We ran r2SCAN on SrNi₂Al (space group R3̄m) and found that its compression modulus is 70 GPa.
When stannite Cu2ZnSiS4 (space group I-42m) is calculated with PBEsol, the compression modulus is 92 GPa.
When BaMgCu₂P₂ (space group P3̄m1) is calculated with PET-MAD-S 1.6 (machine-learned potential), the compression modulus is 75 GPa.
We ran r2SCAN on CuCo4InSe8 (space group F-43m) and found that its compression modulus is 93 GPa.
We ran r2SCAN+rVV10 on Ag₈CoSn₃Te₄S₈ (space group Fmm2) and found that its compression modulus is 55 GPa.
We ran r2SCAN on Hf9SbTe17 (space group P3m1) and found that its compression modulus is 21 GPa.
When YSn₂ (space group Cmcm) is calculated with r2SCAN, the compression modulus is 63 GPa.
When Mg₂In₆Sn (space group P1̄) is calculated with r2SCAN, the compression modulus is 44 GPa.
We ran r2SCAN+rVV10 on CaZrTiN3 (space group P3m1) and found that its compression modulus is 209 GPa.
We ran r2SCAN on Au₂InSn (space group Pmmn) and found that its compression modulus is 88 GPa.
When LaMg2Al (space group Cmcm) is calculated with r2SCAN, the compression modulus is 47 GPa.
We ran r2SCAN+U on Ag₃V₄O₁₂ (space group P1) and found that its compression modulus is 71 GPa.
We ran PET-OMat-S (machine-learned potential) on Ca2MoWO8 (space group I-4) (1 + 1 superlattice) and found that its compression modulus is 73 GPa.
When TiVO₃ (space group R3̄) is calculated with r2SCAN, the compression modulus is 205 GPa.
We ran r2SCAN on BaRuZn₃ (space group Pm3̄m) and found that its compression modulus is 69 GPa.
When Ge (Fd-3m) is measured, the bulk modulus is 77.8 GPa (single crystal, 298 K, from single-crystal stiffnesses). When diamond-cubic Ge is calculated with PBE0, the compression modulus is 74 GPa.
We ran r2SCAN+rVV10 on NaMoAsS (space group R3m) and found that its compression modulus is 81 GPa.
We ran r2SCAN+U on Cu₃PdO₃ (space group C2/c) and found that its compression modulus is 141 GPa.
When Ba₂Al₇Si (space group P4̄m2) is calculated with PBEsol, the compression modulus is 57 GPa.
We ran r2SCAN on TlPrTe₂ (space group R3̄m) and found that its compression modulus is 31 GPa.
When RbCrV₂O₇ (space group P2/c) is calculated with r2SCAN+rVV10, the compression modulus is 77 GPa.
When W₃NbC₂Si₂ (space group P3m1) is calculated with PBEsol, the compression modulus is 256 GPa.
We ran r2SCAN+rVV10 on PtIrTe₆ (space group R3̄) and found that its compression modulus is 80 GPa.
We ran r2SCAN+rVV10 on Fe2NbS3 (space group P21/m) and found that its compression modulus is 36 GPa.
When DyNiAl2 (space group Cmcm) is calculated with r2SCAN, the compression modulus is 99 GPa.
When Ti₂VO₃(PO₄) (space group P1) is calculated with r2SCAN+U, the compression modulus is 135 GPa.
We ran r2SCAN on La₅GeSi₂ (space group I4/mcm) and found that its compression modulus is 53 GPa.
When CaZr₂Pt₂ (space group I4/mmm) is calculated with r2SCAN, the compression modulus is 114 GPa.
We ran r2SCAN on BiCoSe₂ (space group R3̄m) and found that its compression modulus is 77 GPa.
When Sr₂MnRh₄Sn₃ (space group P4̄m2) is calculated with r2SCAN, the compression modulus is 99 GPa.
In experiments on MgWO4 (P2/c), the bulk modulus is 160 GPa (wolframite, powder, high-pressure x-ray diffraction). When huanzalaite (MgWO₄) is calculated with r2SCAN, the compression modulus is 149 GPa.
When NiSbF (space group Pmn2₁) is calculated with r2SCAN, the compression modulus is 58 GPa.